Computed values

CuSbS (Pnma), Bi-on-Sb substitution (Bi<sub>Sb</sub>), 1 out of 8 by PBEsol => ΔE<sub>sub</sub> 0.13 eV
Ho(CH<sub>3</sub>ON)<sub>2</sub>(HCO<sub>2</sub>)<sub>3</sub> (C2) by HSE06 (remark: 4f levels left out) => calculated bandgap energy 6.43 eV
Y<sub>2</sub>NiZnSi<sub>2</sub> (Pmm2) by r2SCAN => bulk modulus 101 GPa
HfTe2 (P63mc), at 4.5 GPa by r2SCAN+D3(BJ) => min. optical phonon freq. at Γ (imag. as negative) 27.03 cm⁻¹
MgMnCl<sub>6</sub> (C2) by r2SCAN+U+rVV10 shifted to the HSE06 gap => refractive index (589 nm, nearly ⊥ ab plane) 2.37, n (λ = 589 nm, E at 4° to a) 2.46, b-axis refractive index at 589 nm 2.49
Ag<sub>5</sub>Mg<sub>3</sub> (C2/m) by PET-OMAD-S (machine-learned potential) => min. optical phonon freq. at Γ (imag. as negative) 69.85 cm⁻¹
cadmium orthotellurate (Cd<sub>3</sub>TeO<sub>6</sub>) (P2<sub>1</sub>/c) by r2SCAN shifted to the HSE06 gap => refractive index at 55° from [001] at a wavelength of 589 nm 2.09, n (λ = 589 nm, E at 20° to a) 2.09, b-axis refractive index at 589 nm 2.10
MoNi<sub>2</sub>Pd<sub>5</sub> (Pbam) by r2SCAN => product of resistivity and electron mean free path along the least favourable axis 23.3 ×10⁻¹⁶ Ω m²
10H-SiC (P3m1) by r2SCAN (remark: signs depend on the cell's orientation) => frequency-doubling coefficient d<sub>33</sub> 9.81 pm/V, frequency-doubling coefficient d<sub>31</sub> -5.76 pm/V, frequency-doubling coefficient d<sub>22</sub> 0.00 pm/V
Ti<sub>2</sub>N<sub>2</sub>BrCl (Pmm2) by r2SCAN+rVV10 => effective electron mass in the a direction 0.24 m0, electron effective mass along the b axis 0.41 m0
V<sub>3</sub>B<sub>4</sub>(001) [Immm] on a NaYS<sub>2</sub>(0001) [R-3m] substrate by r2SCAN+rVV10 (remark: this method failed a lab check: work of separation) => ideal work of separation (W<sub>sep</sub>) 0.370 J/m^2
ZnAlAsSe (R3m), CB electrons by HSE06+SOC => 900 K Seebeck coefficient when doped to 1e+18 carriers per cubic centimeter -431 uV/K, 900 K Seebeck coefficient when doped to 1e+19 carriers per cubic centimeter -251 uV/K, 900 K Seebeck coefficient when doped to 1e+20 carriers per cubic centimeter -157 uV/K
Rh2Ir3S8 (C2/m) by r2SCAN => number of electrons in occupied 4d states per Rh atom 7.9, occupied Rh 4d band center relative to the Fermi level -3.20 eV, number of electrons in occupied 5d states per Ir atom 7.5, occupied Ir 5d band center relative to the Fermi level -3.55 eV, number of electrons in occupied 3p states per S atom 4.3, occupied S 3p band center relative to the Fermi level -4.59 eV
RbNbI<sub>5</sub>Cl (P1) by GW (G0W0@r2SCAN) => calculated minimum direct band gap 1.688 eV
AgHS (Aem2), -1.5% biaxial strain parallel to (100) by evGW0@PBEsol => calculated bandgap energy 3.24 eV
ordered BeSe<sub>0.5</sub>S<sub>0.5</sub> (I-42d) by r2SCAN shifted to the HSE06 gap => zero-frequency electronic refractive index 2.30, optical dielectric constant 5.29, real part of the complex refractive index at 589 nm 2.37, double refraction at long wavelengths 0.002, 589 nm birefringence 0.002, Abbe value 28
MnTiSb2 (P-3m1), on the lattice of MnHfSb2 by r2SCAN => C<sub>12</sub> 30.41 GPa, C<sub>13</sub> 33.86 GPa, C<sub>33</sub> 85.90 GPa, C<sub>44</sub> 51.67 GPa, largest atomic spin magnetic moment 4.194 Bohr magnetons, Poisson's ratio (Voigt–Reuss–Hill average) 0.211
MgCd<sub>2</sub>Te<sub>3</sub> (Cmc2<sub>1</sub>) by HSE06 => calculated bandgap energy 2.13 eV
BiCd2O2(PO4) (Cmc21) by HSE06 => calculated min. direct gap 4.21 eV, calculated fundamental gap including spin–orbit effects 3.96 eV, calculated direct band gap with SOC 4.02 eV
HfSnZnN (Cmcm) by HSE06 => ΔH<sub>f</sub> -0.24 eV/atom
LiCuPaTe<sub>3</sub> (Cmcm) by r2SCAN+rVV10 => V<sub>zz</sub> at the Li nucleus 0.109 ×10²¹ V/m², asymmetry parameter of the electric field gradient at Li 0.01, Li NQCC (absolute value) 0.105 MHz, highest zero-field quadrupole resonance frequency of the Li nuclei 0.053 MHz, V<sub>zz</sub> at the Cu nucleus -1.01 ×10²¹ V/m², asymmetry parameter of the electric field gradient at Cu 0.76
K<sub>2</sub>Zn<sub>2</sub>Si<sub>8</sub>O<sub>19</sub> (C2), evaluated at temperature T = 300 K by r2SCAN => lattice thermal conductivity along the c axis 1.4 W/(m K)
Ba<sub>2</sub>Pd<sub>2</sub>Ga (Fdd2) by r2SCAN => mean atoms-in-molecules (AIM) basin volume for Ba 28.1 Å^3, mean atoms-in-molecules (AIM) basin volume for Pd 26.7 Å^3, mean atoms-in-molecules (AIM) basin volume for Ga 24.2 Å^3
Ca<sub>4</sub>Bi<sub>4</sub>O<sub>8</sub>IBrCl<sub>2</sub> (Cm) by MACE-MPA-0 (machine-learned potential) => ΔH<sub>f</sub> -2.10 eV/atom
RuIrCuSi (F-43m) by r2SCAN (remark: metallic, and in good metals electrons carry most of the heat) => ratio of bulk modulus to shear modulus 2.39, longitudinal elastic wave velocity (v<sub>l</sub>) 5.83 km s⁻¹, v<sub>t</sub> 3.02 km s⁻¹, Debye sound velocity v<sub>D</sub> 3.38 km s⁻¹, Θ<sub>D</sub> 433 K, κ<sub>L</sub>,min 1.2 W/(m K)
pyrochlore-type indium disilicate, +2% biaxial strain parallel to (001) by PBEsol => average volume per atom 9.9 A^3/atom [measured: unstrained In2Si2O7 (C2/m): volume 11.89 Å³/atom (300 K, diffraction)]
perovskite LaTmO<sub>3</sub>, O vacancy (V<sub>O</sub>), Wyck. 4c, x/a = 0.45, y/b = 0.25, z/c = 0.62 by r2SCAN with HSE06 band edges (remark: further charges may be stable) => unpaired-spin count for q = +2 0.00, unpaired-spin count for q = +1 1, unpaired-spin count for q = 0 0.00, unpaired-spin count for q = -1 1, unpaired-spin count for q = -2 2
ZnP<sub>2</sub>N<sub>4</sub> (R-3) by r2SCAN => average self-force constant of Zn 193 N/m, average self-force constant of P 752 N/m, average self-force constant of N 453 N/m
Co2AgTe (P-3m1) by r2SCAN => density ρ 7.52 g/cm^3, energy relative to competing phases 297 meV/atom, crystal binding energy relative to isolated atoms 3.42 eV/atom, electronic DOS g(E<sub>F</sub>) 0.84 per eV per atom
ZnSnSb<sub>0.208</sub>P<sub>1.792</sub> (I-42d), random solid solution by HSE06 => calculated fundamental gap including spin–orbit effects 1.39 eV, calculated bandgap bowing coefficient b 1.76 eV, bowing parameter with spin-orbit coupling 1.96 eV
Amm2 BaTiO3(100) on I4/mmm Sr2ZnN2(001) by r2SCAN+rVV10 => ideal work of separation (W<sub>sep</sub>) 3.64 J/m^2, shortest film–substrate distance 1.90 Å
D022 niobium trialuminide (I4/mmm), CB electrons by HSE06+SOC => 900 K Seebeck coefficient when doped to 1e+18 carriers per cubic centimeter 15 uV/K, 900 K Seebeck coefficient when doped to 1e+19 carriers per cubic centimeter 15 uV/K, 900 K Seebeck coefficient when doped to 1e+20 carriers per cubic centimeter 11 uV/K, 900 K Seebeck coefficient when doped to 1e+21 carriers per cubic centimeter -32 uV/K